Calculated properties

1. NbTiCN [P3m1]: SevenNet-0 (machine-learned potential) bulk modulus K 258 GPa
2. InGa2Sb3 [P63mc]: DFT (PBE) bulk modulus K 41 GPa
3. ZrTaC2 [P4/mmm]: DFT (PBEsol) bulk modulus K 289 GPa
4. AgHgAuS2 [P21], NM calculation: DFT (r2SCAN) bulk modulus K 58 GPa
5. NiPd3Al4 [Im-3m]: DFT (PBE) bulk modulus K 156 GPa
6. NaHoF4 [P4/mmm]: r2SCAN+rVV10 bulk modulus K 83 GPa
7. CZTS (Cu2ZnSnS4) [I-42m]: DFT (r2SCAN) bulk modulus K 77 GPa [measured: Cu2ZnSnS4 (ordered kesterite, I-4): bulk modulus 74 GPa (300 K, high-pressure powder XRD)]
8. Pb2HfTiN4 [Pmc21], superlattice with 2/2 periodicity: DFT (PBEsol) bulk modulus K 82 GPa
9. alpha-scandium: PET-OMAD-S (machine-learned potential) bulk modulus K 48 GPa [measured: bulk modulus 54.6 GPa (hcp)]
10. Al2PSb [P-4m2], +0.75% uniaxial strain along [001]: DFT (PBEsol) bulk modulus K 67 GPa
11. sodium magnesium fluoride (NaMgF3) [Cmcm]: DFT (r2SCAN) bulk modulus K 72 GPa [measured: bulk modulus 54 GPa (powder, high-pressure XRD equation of state extrapolated to zero pressure)]
12. LiEuSb [P63/mmc]: DFT (r2SCAN) bulk modulus K 36 GPa
13. pyrite-type ruthenium ditelluride: r2SCAN+rVV10 bulk modulus K 126 GPa
14. ZnO [F-43m], at 9 GPa: DFT (PBEsol) bulk modulus K 186 GPa [measured: ZnO (P63mc) at ambient pressure: bulk modulus 143.6 GPa (ultrasonics)]
15. LiPt [P-6m2]: DFT (PBEsol) bulk modulus K 130 GPa
16. Ca4SO3 [Pm-3m]: PET-MAD-S 1.6 (machine-learned potential) bulk modulus K 89 GPa
17. Hf2MoC2N [I4mm]: DFT (PBEsol) bulk modulus K 291 GPa
18. chalcopyrite LiGaTe2 [I-42d]: DFT (PBEsol) bulk modulus K 29 GPa
19. ScCo3B2 [P6/mmm], no spin: DFT (r2SCAN) bulk modulus K 239 GPa
20. ditantalum silicide (Ta2Si) [I4/mcm]: DFT (PBEsol) bulk modulus K 229 GPa
21. Zr3MoN4 [P-6m2]: DFT (PBEsol) bulk modulus K 282 GPa
22. wurtzite GaN [P63mc]: DFT (PBEsol) bulk modulus K 190 GPa [measured: bulk modulus 203 GPa (wurtzite)]
23. CsSrBi [P63/mmc]: r2SCAN+rVV10 bulk modulus K 24 GPa
24. ScPbS2 [P4/mmm]: DFT (PBEsol) bulk modulus K 75 GPa
25. ordered CdSe0.25S0.75 [P-43m]: PBE+D4 bulk modulus K 55 GPa
26. rock-salt SrTe [Fm-3m]: rev-vdW-DF2 bulk modulus K 34 GPa [measured: bulk modulus 40 GPa (powder, high-pressure X-ray diffraction)]
27. GdTiNbN4 [Amm2]: DFT (r2SCAN) bulk modulus K 219 GPa
28. RbAu [Pm-3m]: r2SCAN+rVV10 bulk modulus K 19 GPa
29. delafossite LaCuO2: DFT (PBEsol) bulk modulus K 110 GPa [measured: bulk modulus 154 GPa (delafossite, powder, 298 K, 3rd-order Birch-Murnaghan fit, high-pressure XRD)]
30. IrO2 [P42/mnm], at 12 GPa: PET-OMAD-S (machine-learned potential) bulk modulus K 338 GPa
31. InGa2P2As [P3m1]: GFN1-xTB (tight binding) bulk modulus K 69 GPa
32. hafnium (Hf) [Fm-3m]: DFT (PBEsol) bulk modulus K 110 GPa [measured: Hf (phase not stated): bulk modulus 109 GPa (measurement temperature between 1 and 300 K)]